DFT results

Formula  Space group  lab value  Theory  Remark  Enthalpy of formation [eV per atom]
Ti10Sn3Bi3  P-62m  -  r2SCAN  -  -0.28
YFe₃  R3̄m, no. 166  -  HSE06  -  0.04
rocksalt yttrium monoantimonide  -  formation enthalpy = -249.3 kJ/mol (powder, high-temperature direct synthesis calorimetry)  r2SCAN  -  -1.40
AgTa₃O₈  P2₁/c, no. 14  -  r2SCAN  -  -2.73
ScNbS₄  C2/m, no. 12  -  optB88-vdW  doubtful: it includes the strain energy of another functional's geometry  -1.35
CuGa(CN)4  P-43m  -  r²SCAN+D4  -  0.25
CsPaSb₂  R3̄m, no. 166  -  r²SCAN+rVV10  -  -0.61
CaOs2As2  I4/mmm  -  PET-OMat-S (machine-learned potential)  -  -0.28
Na₄Ni₃Sb₂O₁₀  C2/m, no. 12  -  r²SCAN+U  -  -1.70
Cs₂KGaF₆  Fm3̄m, no. 225  -  SevenNet-l3i5 (machine-learned potential)  -  -2.88
Ti₄Ta₅Nb₄  C2/m, no. 12  -  r2SCAN  -  0.04
BaCaAuSi3  Fmmm  -  r2SCAN  -  -0.63
ordered Cd₀.₈Hg₀.₂Te  I4̄m2, no. 119  -  r²SCAN+rVV10  doubtful: it includes the strain energy of another functional's geometry  -0.44
Ba₂Pt₄AgAs₃  P4̄m2, no. 115  -  r2SCAN  -  -0.73
K₅H₄Cl  Immm, no. 71  -  PET-MAD-S 1.6+D3(BJ) (machine-learned potential)  -  -0.71
Bi₁₀Se₃  R3̄m, no. 166  -  r²SCAN+rVV10  -  -0.16